DFT results

## ordered ZnGe0.5Si0.5As2 (C2)
r2SCAN+rVV10 results
electron density-of-states effective mass: 0.16 m_0
minimum directional electron effective mass: 0.14 m_0
electron effective mass in the heaviest direction: 0.15 m_0
energy of the next band above the CBM at the same k-point, relative to the CBM: 0.23 eV
valence-band DOS effective mass: 0.37 m_0
minimum eigenvalue of the hole effective-mass tensor: 0.26 m_0

## rutile NiF2 (P42/mnm)
r2SCAN+U results
largest site-resolved magnetic moment: 1.75 μ_B
magnetic polarization J: 0.00 T
energy change from FM to the most stable non-FM ordering: -20 meV per magnetic atom
expt.: ordered moment = 2 μB (rutile, for Ni)

## β-TeO2, isolated sheet, 1L
PBE+D3(BJ) results
energy of cleavage: 0.53 J/m²

## bromellite (BeO)
DFT (LDA) results
electron effective mass m*: 0.65 m_0

## VTaCN (P-6m2)
SevenNet-0 (machine-learned potential) results
lowest zone-center optical phonon frequency (negative if imaginary): 149.5 cm^-1

## NaTlO2 (R-3m)
DFT-PBEsol results
elastic stiffness constant C33: 115.9 GPa
elastic stiffness constant C44: 35.01 GPa
isotropic Poisson ratio (VRH): 0.286
v_L (polycrystal): 4.195 km s⁻¹
v_t (polycrystal): 2.295 km s⁻¹
Debye characteristic temperature from elastic data: 320.0 K

## TaSi2C3 (P3m1)
r2SCAN+SOC results
average DOS within approximately ±0.2 eV of the Fermi level: 0.336 states/eV per atom

## MgGaSi (P4/nmm)
DFT (r2SCAN) results
density ρ: 3.60 g/cc
energy above the convex hull of competing phases: 237 meV atom⁻¹
atomization energy per atom: 2.96 eV atom⁻¹
DOS at the Fermi level: 0.35 per eV per atom

## BaBiCuS3 (Cmcm)
hybrid DFT (HSE06) results
calculated electronic band gap: 2.22 eV

## Rb4Au3Cl (Im-3m)
r2SCAN+rVV10 results
calculated Kane energy parameter of the lowest vertical band-to-band transition: 6.65 eV
calculated energy of the absorption threshold above the fundamental gap: 0.04 eV

## Pd3Hg2S2 (R-3m)
PET-OMAD, quasi-harmonic to first order (on a structure that the potential relaxed and DFT didn't) results
orientationally averaged coefficient of linear thermal expansion α at 300 K from a machine-learned interatomic potential: 15.2 10⁻⁶/K
lattice thermal expansion coefficient (1/a)(da/dT) at 300 K with an ML potential: 12.3 10⁻⁶/K
linear thermal expansion coefficient along the b axis at 300 K from a machine-learned potential: 12.3 10⁻⁶/K
axial thermal expansivity (1/c)(dc/dT) at 300 K from an ML potential: 20.8 10⁻⁶/K

## CuBr (P63/mmc)
r2SCAN+D4 results
cell volume per atom: 19.0 Å3/atom
expt.: CuBr (F-43m): volume = 23.09 Å³/atom (diffraction)

## ZnTe (F-43m)
PET-OMAD-S (machine-learned potential) results
isotropic Poisson ratio (VRH): 0.294
v_L (polycrystal): 3.750 km s⁻¹
v_t (polycrystal): 2.027 km s⁻¹
Debye characteristic temperature from elastic data: 221.7 K
expt.: Poisson's ratio = 0.3, longitudinal speed of sound = 3.8 km/s (298 K), Debye temperature = 220 K

## ordered Sn0.25Si0.75 (P-4m2)
PET-OMAD-S (machine-learned potential) results
remark: without LO-TO splitting
maximum zone-center phonon frequency (no LO-TO splitting): 452 cm^-1

## B2 MgAg (Pm-3m), +3% (001) biaxial strain
DFT (r2SCAN) results
remark: doubtful: the k-mesh, or the interpolation on it, may be too coarse
lowest zone-center optical phonon frequency (negative if imaginary): 190.5 cm^-1
ab-plane electron-phonon resistivity at 300 K: 4.178 μΩ·cm
phonon-limited resistivity along the c axis at 300 K: 4.160 μΩ·cm
electron-phonon interaction constant lambda: 0.260
mean free path of electrons at 300 K: 23.57 nm
expt.: unstrained MgAg (Pm-3m): resistivity = 4.873 μΩ cm

## FeV2S6 (C2/m)
DFT (r2SCAN) results
E_form: -0.77 eV atom⁻¹

## K2TlTe6 (I4/mmm)
r2SCAN+rVV10 results
magnetic moment: 0.00 Bohr magnetons per atom

## KCd4Sb3 (R-3m)
r2SCAN+rVV10 results
density ρ: 5.82 g/cc
energy above the convex hull of competing phases: -7 meV atom⁻¹
atomization energy per atom: 2.07 eV atom⁻¹

## CeCu2Al7 (Cmmm)
DFT-PBE results
density ρ: 4.36 g/cc
energy above the convex hull of competing phases: 60 meV atom⁻¹
atomization energy per atom: 3.77 eV atom⁻¹
DOS at the Fermi level: 0.72 per eV per atom

## monoclinic InSe, isolated sheet, 2-layer-thick film
PBE+D3(BJ) results
energy of cleavage: 0.51 J/m²

## InAl2N3 (I-4m2), -1.5% biaxial strain in the (001) plane
PET-OMat-S (machine-learned potential) results
cell volume per atom: 12.1 Å3/atom

## Pd3Bi (Pmma)
DFT (r2SCAN) results
E_form: -0.24 eV atom⁻¹

## Zn2Fe2O5 (P63/mmc)
r2SCAN+U results
density ρ: 5.19 g/cc
energy above the convex hull of competing phases: 134 meV atom⁻¹

## LiGaO2 (I41/amd)
a calculation of effective masses (r2SCAN on HSE06's structure, without spin-orbit coupling) results
average hole effective mass: 1.74 m_0
electron density-of-states effective mass: 0.36 m_0
minimum directional electron effective mass: 0.35 m_0
electron effective mass in the heaviest direction: 0.39 m_0
energy of the next band above the CBM at the same k-point, relative to the CBM: 2.63 eV
valence-band DOS effective mass: 5.48 m_0

## ordered Zn0.5Hg0.5Se (P3m1)
PBE+D3(BJ) results
elastic stiffness constant C44: 15.00 GPa
isotropic Poisson ratio (VRH): 0.356
v_L (polycrystal): 3.361 km s⁻¹
v_t (polycrystal): 1.588 km s⁻¹
Debye characteristic temperature from elastic data: 179.2 K

## Mn3SeS2 (Imm2)
r2SCAN+rVV10 results
magnetic moment: 0.00 Bohr magnetons per atom

## GaAs, -3% (111) biaxial strain
GFN1-xTB (tight binding) results
energy difference ΔE with respect to the unstrained lattice: 16.91 meV atom⁻¹
mean biaxial stress (tension positive): -4.010 GPa

## CuCrO2 (C2/m), substitutional Sn impurity at the Cr site, 1 of 8 replaced
HSE03 results
remark: doubtful: the moment doesn't fit the electron count, so bands are partly filled on this k-mesh
calculated widest DOS gap near the Fermi level E_F: 2.576 eV
calculated electronic gap between occupied and empty levels: 0.000 eV
net spin magnetization integrated over the cell: 3.251 μ_B
maximum local spin moment: 2.896 μ_B
expt.: undoped CuCrO2 (R-3m): band gap = 3.2 eV

## RuCu2AlSi (P4/nmm)
DFT-PBEsol results
magnetic moment: 0.00 Bohr magnetons per atom

## Sr3(BO3)P (P63/mmc)
r2SCAN, averaged at 300 K results
average hole effective mass: 1.16 m_0

## Ni4PdGaAs (P4/mmm)
DFT-PBEsol results
logarithmic average phonon frequency ω_log: 14.2 meV
λ⟨ω²⟩: 28 meV²

## LiBaBi (P4/nmm)
DFT (r2SCAN) results
magnetic moment: 0.00 Bohr magnetons per atom